ordered In$_{0.5}$Al$_{0.5}$P in P-4m2 (+1% uniaxial strain along [110], other dimensions held) was studied in MS2, where its theoretical band gap equals 1.8 eV. As measured, In0.5Al0.5P (alloy, F-43m) has a smallest direct gap of 2.69 eV (film, 5 K).
Within r2SCAN+D3, MgF$_{2}$·5H$_{2}$O in C2/c is found to have a total magnetic moment per atom of 0.0 Bohr magnetons per atom.
PbAl in P4/mmm was studied in EAM (force field) (remark: doubtful: the cell and its end members may not have kept one structure), where its ΔH$_{mix}$ from the Fm-3m end members Pb and Al equals 234.5 meV/atom.
Within PBEsol, Mg$_{3}$Sb$_{2}$ in P-3m1 is found to have a volume of 26 Å³ per atom. Experimentally, it has a volume of 26.18 Å³/atom (diffraction).
Ga$_{2}$TiGe in I-4m2 was studied in r2SCAN, where its density ρ equals 6.93 g cm⁻³, its atomization energy per atom equals 3.85 eV/atom and its DOS(E$_{F}$) equals 0.218 per eV per atom.
Within PET-MAD, anharmonic (SCPH) (on a structure that the potential relaxed and DFT didn't), Cs2PoI6 in Fm-3m (temperature: 300) is found to have a minimum static SCPH frequency in the supercell at 300 K with a machine-learning interatomic potential of 14 cm-1, a static-limit frequency of the lowest-lying mode that doubles the unit cell, from SCPH at 300 K with a machine-learned force field of 16 cm-1, an anharmonicity measure σ^A at 300 K (SCPH, MLIP) of 0.32, a vibrational free energy F$_{vib}$ at T = 300 K (SCPH, ML potential) of -109.5 meV/atom and an onset temperature of phonon stability (SCPH, ML potential) of 0.0 K.
Within VASP (PBEsol), Ge:Ga ([Ga] = 10^20.7 cm⁻³) grown at 450 °C is found to have a log₁₀ of the valence-band hole concentration in cm⁻³ of 20.70 and an acceptor ionization energy of 0.00790 eV.
Al$_{2}$ScN$_{3}$ in I-4m2 (-1.5% uniaxial strain along [110]) was studied in PBEsol, where its G$_{H}$ equals 68.19 GPa, its Hill-averaged Young's modulus equals 181.8 GPa, its E$_{strain}$ equals 0.917 meV/atom, its stress along the uniaxial loading direction (positive for tension) equals -1.605 GPa and its polycrystalline Poisson's ratio ν (Hill average) equals 0.333.
Within HSE06, Mg$_{2}$CdN$_{2}$ in P-3m1 is found to have a theoretical minimum direct band gap of 1.886 eV.
MoVTlCl$_{6}$ in P3m1 was studied in r2SCAN+U, where its ΔE$_{f}$ equals -1.3 eV/atom.
Within HSE06+D3, Ga$_{2}$BrF in I-4m2 is found to have a volume of 27 Å³ per atom.
Within r2SCAN+U, V$_{2}$TiLi$_{3}$O$_{6}$ in C2/m is found to have a site magnetic moment (max.) of 1.73 μ_B, a saturation magnetisation μ_0M_s of 0.00 T and an energy advantage of parallel spin alignment over the best alternative arrangement of -92 meV per magnetic atom.
Within PBE+D3(BJ), a 2D sheet of Pt$_{3}$SSe$_{5}$ in Cm (1 layer) is found to have a cleaving energy of 0.6 J m-2.
Ba$_{3}$AgKTe$_{3}$ in P4/mmm was studied in r2SCAN+rVV10, where its total magnetic moment per atom equals 0.0 Bohr magnetons per atom.
Within GFN1-xTB (tight binding), a sheet of NbS2 (+1.5% uniaxial strain in its plane, at right angles to a shortest lattice vector) is found to have a N(E) within ~0.2 eV of E$_{F}$ of 1.484 states/eV per atom, an E$_{strain}$ of 1.159 meV/atom and a 2D uniaxial stress σ (positive in tension) of 0.715 N/m.
The (100) surface of LiGaSSe in Pmn21 (7.8 Å film) was studied in HSE06@PBE, where its theoretical minimum direct band gap equals 3.281 eV.
CaC2-type BaO$_{2}$ (+2.4% biaxial strain in the (001) plane) was studied in vdW-DF2, where its theoretical band gap equals 2.5 eV.
Within AM05, ordered Hf$_{0.5}$Zr$_{0.5}$O$_{2}$ in P-4m2 (+2.4% biaxial strain in the (100) plane, other dimensions held) is found to have a theoretical minimum direct band gap of 4.128 eV.
A free-standing 2D crystal of Sb2SSeTe in R3m (1L) was studied in PBE+D3(BJ), where its cleaving energy equals 0.5 J m-2.
pretulite (ScPO$_{4}$) was studied in LDA, where its theoretical band gap equals 4.8 eV. In the lab, it shows an optical gap of 7.5 eV (powder, exciton peak in VUV luminescence excitation spectrum).
hexagonal ReB$_{2}$ was studied in r2SCAN+SOC, where its N(E) within ~0.2 eV of E$_{F}$ equals 0.203 states/eV per atom.
dolomite MgCaC$_{2}$O$_{6}$ (-3% biaxial strain in the (0001) plane) was studied in PBEsol (remark: doubtful), where its average electron effective mass equals 1.73 m0.
Within PBE, zincblende AlP in F-43m (+1% uniaxial strain along [111]) is found to have a theoretical band gap of 1.6 eV. In the lab, unstrained AlP (F-43m) shows a band gap of 2.45 eV (300 K, indirect).
Within PBEsol+SOC, SnAgY in P6$_{3}$mc (remark: doubtful: it includes the strain energy of another functional's geometry) is found to have a ΔE$_{f}$ of -0.7 eV/atom.
A sheet of O1-CoO2 in P-3m1 (3 layers) was studied in rev-vdW-DF2, where its cleaving energy equals 0.4 J m-2.
Ta$_{2}$CaB$_{6}$ in P6/mmm was studied in PBE, where its total magnetic moment per atom equals 0.0 Bohr magnetons per atom.
IrMg$_{2}$H$_{2}$ in I4/mmm was studied in r2SCAN, where its total magnetic moment per atom equals 0.0 Bohr magnetons per atom.
PdMnAs in P4/nmm was studied in PBE, where its density ρ equals 8.03 g cm⁻³, its decomposition energy (negative if stable) equals 95 meV/atom, its atomization energy per atom equals 3.73 eV/atom and its DOS(E$_{F}$) equals 0.34 per eV per atom.
GaLiO$_{2}$ in I4$_{1}$/amd was studied in HSE06, where its ΔE$_{f}$ equals -2.0 eV/atom.
Within r2SCAN+U, Ni$_{3}$Na$_{5}$F$_{18}$ in C2 (remark: the magnetic order is undecided) is found to have a site magnetic moment (max.) of 0.16 μ_B, a saturation magnetisation μ_0M_s of 0.03 T, an abs((N_↑ − N_↓)/(N_↑ + N_↓)) at E$_{F}$ of 98 % and an energy advantage of parallel spin alignment over the best alternative arrangement of 0.0 meV per magnetic atom.
Within PET-OMAD-S (machine-learned potential), w-BN is found to have a G$_{H}$ of 360.9 GPa, a Hill-averaged Young's modulus of 814.5 GPa, a C11 of 881.1 GPa, a C12 of 164.2 GPa, a C13 of 47.62 GPa and a C33 of 1008 GPa. When BN (zincblende, F-43m) is measured, the shear modulus is 399 GPa (single crystal, Brillouin scattering). When BN (α, P63/mmc) is measured, the Young's modulus is 33.73 GPa (ceramic, 298 K, hot-pressed, perpendicular to pressing direction).
Within r2SCAN+rVV10, LiSb$_{2}$As in P4/mmm is found to have an optical transmission window width above the lowest-energy plasmon of 0.00 eV, a spectral bandwidth of optical hyperbolicity of 0.00 eV, a C*$_{ab}$ of 1, a color coordinate L* of 95, a CIELAB red–green component of -1 and a b* of 0.00.